TiSc4N5 [I4/mmm, tetragonal] was studied in DFT (r2SCAN), where its electron phonon coupling lambda equals 0.40, its three lowest branches share of lambda equals 36 %, its superconducting temperature equals 0.58 K, its superconducting temperature anisotropic equals 13 K, its superconducting temperature by McMillan's formula equals 0.68 K and its superconducting temperature by Allen and Dynes formula equals 0.69 K.

Al2Mg [I41/amd, tetragonal] was studied in DFT (r2SCAN), where its electron phonon coupling lambda equals 0.46, its three lowest branches share of lambda equals 13 %, its superconducting temperature equals 1.0 K, its superconducting temperature anisotropic equals 1.1 K, its superconducting temperature by McMillan's formula equals 1.2 K and its superconducting temperature by Allen and Dynes formula equals 1.2 K.

Sn5Y2 [Pmmn, orthorhombic] was studied in DFT (r2SCAN), where its electron phonon coupling lambda equals 0.43, its three lowest branches share of lambda equals 10 %, its superconducting temperature equals 0.38 K, its superconducting temperature anisotropic equals 0.42 K, its superconducting temperature by McMillan's formula equals 0.44 K and its superconducting temperature by Allen and Dynes formula equals 0.44 K.

Within DFT (r2SCAN), AlLaSi2 [P-3m1, trigonal] is found to have an electron phonon coupling lambda of 0.39, a three lowest branches share of lambda of 19 %, a superconducting temperature of 0.28 K, a superconducting temperature anisotropic of 0.48 K, a superconducting temperature by McMillan's formula of 0.35 K and a superconducting temperature by Allen and Dynes formula of 0.36 K.

Within DFT (r2SCAN), CoNdSi2 [Cmcm, orthorhombic] is found to have an electron phonon coupling lambda of 0.59, a three lowest branches share of lambda of 40 %, a superconducting temperature without 4f moments of 2.4 K, a superconducting temperature anisotropic without 4f moments of 2.5 K, a superconducting temperature by McMillan's formula without 4f moments of 2.8 K and a superconducting temperature by Allen and Dynes formula without 4f moments of 2.8 K.

HfCuSiAs [P4/nmm] was studied in PBEsol+SOC, where its electron phonon coupling lambda equals 0.19, its three lowest branches share of lambda equals 14 %, its superconducting temperature equals 0.00 K, its superconducting temperature anisotropic equals 0.00 K, its Sommerfeld coefficient with phonon enhancement equals 1.8 mJ/(K² mol of formula units) and its states of both spins at Fermi level equals 0.16 per eV per atom.

PtBa [P63/mmc, hexagonal] was studied in PBEsol+SOC, where its electron phonon coupling lambda equals 0.13, its three lowest branches share of lambda equals 40 %, its superconducting temperature equals 0.00 K, its superconducting temperature anisotropic equals 0.00 K, its Sommerfeld coefficient with phonon enhancement equals 1.2 mJ/(K² mol of formula units) and its states of both spins at Fermi level equals 0.23 per eV per atom.

CdHo2Ge2 [P4/mbm, tetragonal] was studied in DFT (r2SCAN), where its electron phonon coupling lambda equals 0.28, its three lowest branches share of lambda equals 19 %, its superconducting temperature without 4f moments equals 0.00 K, its superconducting temperature anisotropic without 4f moments equals 0.00 K, its Sommerfeld coefficient with phonon enhancement equals 4.1 mJ/(K² mol of formula units) and its states of both spins at Fermi level equals 0.27 per eV per atom.

WTa8 [I4/mmm, tetragonal] was studied in DFT (r2SCAN), where its electron phonon coupling lambda equals 0.81, its three lowest branches share of lambda equals 19 %, its superconducting temperature equals 5.6 K, its superconducting temperature anisotropic equals 5.8 K, its superconducting temperature by McMillan's formula equals 5.8 K and its superconducting temperature by Allen and Dynes formula equals 6.1 K.

Sn2Ca6ON [Fm-3m, cubic] was studied in PBEsol+SOC, where its electron phonon coupling lambda equals 0.22, its three lowest branches share of lambda equals 23 %, its superconducting temperature equals 0.00 K, its superconducting temperature anisotropic equals 0.00 K, its Sommerfeld coefficient with phonon enhancement equals 14 mJ/(K² mol of formula units) and its states of both spins at Fermi level equals 0.49 per eV per atom.

Within DFT (r2SCAN), NiGe2 (nickel digermanide) [Fm-3m, cubic] is found to have an electron phonon coupling lambda of 0.40, a three lowest branches share of lambda of 57 %, a superconducting temperature of 0.24 K, a superconducting temperature anisotropic of 0.40 K, a superconducting temperature by McMillan's formula of 0.28 K and a superconducting temperature by Allen and Dynes formula of 0.29 K.

SnP [I4mm] was studied in DFT (r2SCAN), where its electron phonon coupling lambda equals 0.37, its three lowest branches share of lambda equals 42 %, its superconducting temperature equals 0.16 K, its superconducting temperature anisotropic equals 0.24 K, its superconducting temperature by McMillan's formula equals 0.20 K and its superconducting temperature by Allen and Dynes formula equals 0.20 K. Experiment gives SnP (Fm-3m) a superconducting temperature of 2.8 K.

Ga6Er [P4/nbm, tetragonal] was studied in DFT (r2SCAN), where its electron phonon coupling lambda equals 0.58, its three lowest branches share of lambda equals 28 %, its superconducting temperature without 4f moments equals 1.1 K, its superconducting temperature anisotropic without 4f moments equals 2.1 K, its superconducting temperature by McMillan's formula without 4f moments equals 1.3 K and its superconducting temperature by Allen and Dynes formula without 4f moments equals 1.3 K.

Hf2S (dihafnium sulfide) [P-3m1, trigonal] was studied in PBEsol+SOC, where its electron phonon coupling lambda equals 0.19, its three lowest branches share of lambda equals 37 %, its superconducting temperature equals 0.00 K, its superconducting temperature anisotropic equals 0.00 K, its Sommerfeld coefficient with phonon enhancement equals 2.0 mJ/(K² mol of formula units) and its states of both spins at Fermi level equals 0.24 per eV per atom.

Sc3Sb2Te [P63/mmc, hexagonal] was studied in DFT (r2SCAN), where its electron phonon coupling lambda equals 0.15, its three lowest branches share of lambda equals 7 %, its superconducting temperature equals 0.00 K, its superconducting temperature anisotropic equals 0.00 K, its Sommerfeld coefficient with phonon enhancement equals 5.7 mJ/(K² mol of formula units) and its states of both spins at Fermi level equals 0.35 per eV per atom.

Within DFT (PBEsol), Pt5Mn3 [Cmmm, orthorhombic] is found to have an electron phonon coupling lambda (carriers by spin, minority) of 0.22 and a transport electron phonon coupling (carriers by spin, minority) of 0.24.

ZnFe2 [P-3m1, trigonal] was studied in DFT (PBEsol), where its electron phonon coupling lambda (carriers by spin, minority) equals 0.15 and its transport electron phonon coupling (carriers by spin, minority) equals 0.14.

Pt4PdMgSb [P4/mmm, tetragonal] was studied in DFT (r2SCAN), where its electron phonon coupling lambda equals 0.20, its three lowest branches share of lambda equals 32 %, its superconducting temperature equals 0.00 K, its superconducting temperature anisotropic equals 0.00 K, its Sommerfeld coefficient with phonon enhancement equals 6.3 mJ/(K² mol of formula units) and its states of both spins at Fermi level equals 0.32 per eV per atom.

Within DFT (r2SCAN), AlRh2Sc [Fm-3m, cubic] is found to have an electron phonon coupling lambda of 0.05, a three lowest branches share of lambda of 36 %, a superconducting temperature of 0.00 K, a superconducting temperature anisotropic of 0.00 K, a Sommerfeld coefficient with phonon enhancement of 1.1 mJ/(K² mol of formula units) and a states of both spins at Fermi level of 0.11 per eV per atom.

D019 Ir3W [P63/mmc, hexagonal] was studied in DFT (r2SCAN), where its electron phonon coupling lambda equals 0.40, its three lowest branches share of lambda equals 11 %, its superconducting temperature equals 0.38 K, its superconducting temperature anisotropic equals 0.40 K, its superconducting temperature by McMillan's formula equals 0.42 K and its superconducting temperature by Allen and Dynes formula equals 0.42 K.

Within DFT (PBEsol), PdFe3N [Pm-3m, cubic] is found to have an electron phonon coupling lambda (carriers by spin, minority) of 0.57 and a transport electron phonon coupling (carriers by spin, minority) of 0.57.

Within DFT (PBEsol), Co3Ni [Pm-3m] is found to have an electron phonon coupling lambda (carriers by spin, minority) of 0.74 and a transport electron phonon coupling (carriers by spin, minority) of 0.84.

Within DFT (r2SCAN), AlNb3C2 [P63/mmc, hexagonal] is found to have an electron phonon coupling lambda of 0.40, a three lowest branches share of lambda of 15 %, a superconducting temperature of 0.55 K, a superconducting temperature anisotropic of 0.63 K, a superconducting temperature by McMillan's formula of 0.68 K and a superconducting temperature by Allen and Dynes formula of 0.70 K.

AlPtTm [Pnma, orthorhombic] was studied in DFT (r2SCAN), where its electron phonon coupling lambda equals 0.35, its three lowest branches share of lambda equals 28 %, its superconducting temperature without 4f moments equals 0.00 K, its superconducting temperature anisotropic without 4f moments equals 0.00 K, its Sommerfeld coefficient with phonon enhancement equals 3.8 mJ/(K² mol of formula units) and its states of both spins at Fermi level equals 0.40 per eV per atom.